Simulation summary

- calcite-type ZnCO3: r2SCAN+rVV10 magnetic moment 0.00 μB/atom
- CuB2S4O16 (P-1, No. 2): r2SCAN meta-GGA magnetic moment 0.04 μB/atom
- Ti3Nb2Mn3 (Immm): r2SCAN meta-GGA magnetic moment 0.00 μB/atom
- BaAgAmS3 (C2/m, No. 12): r2SCAN+rVV10 magnetic moment 1.00 μB/atom
- KNaFe2Cl6 (C2/c, No. 15): r2SCAN+U+rVV10 magnetic moment 0.00 μB/atom
- MnPd5Si (P4/mmm, No. 123): r2SCAN meta-GGA magnetic moment 0.00 μB/atom
- (100) CaVAs2O8 surface (C2/m, No. 12), thickness t = 8.0 Å: r2SCAN meta-GGA magnetic moment 0.08 μB/atom
- rocksalt PbSe (Fm-3m, No. 225): r2SCAN+rVV10 magnetic moment 0.00 μB/atom
- CrGeTe3 (R-3): r2SCAN+rVV10 magnetic moment 0.60 μB/atom [experimental value: net moment 0.6 μB/atom (roughly, at 2 K, by SQUID magnetometry, on a single crystal)]
- K2Cu3US5 (Cmcm, No. 63): r2SCAN+rVV10 (remark: the magnetic order is undecided) magnetic moment 0.00 μB/atom
- Zn3Mo2O9 (P2_1/m, No. 11): r2SCAN+rVV10 magnetic moment 0.00 μB/atom
- Sr2AuSb (Fm-3m, No. 225): r2SCAN+rVV10 magnetic moment 0.00 μB/atom
- RhCo3Ni2Ga6 (I4/mmm, No. 139): HSE06 hybrid DFT magnetic moment 0.37 μB/atom
- trirutile Ta2VO6: r2SCAN meta-GGA magnetic moment 0.00 μB/atom
- CsGdHgSe3 (Cmcm, No. 63): RPBE (remark: in its own antiferromagnetic order) magnetic moment 0.00 μB/atom
- ZrCrSe4 (P2/m): OFR2 magnetic moment 0.39 μB/atom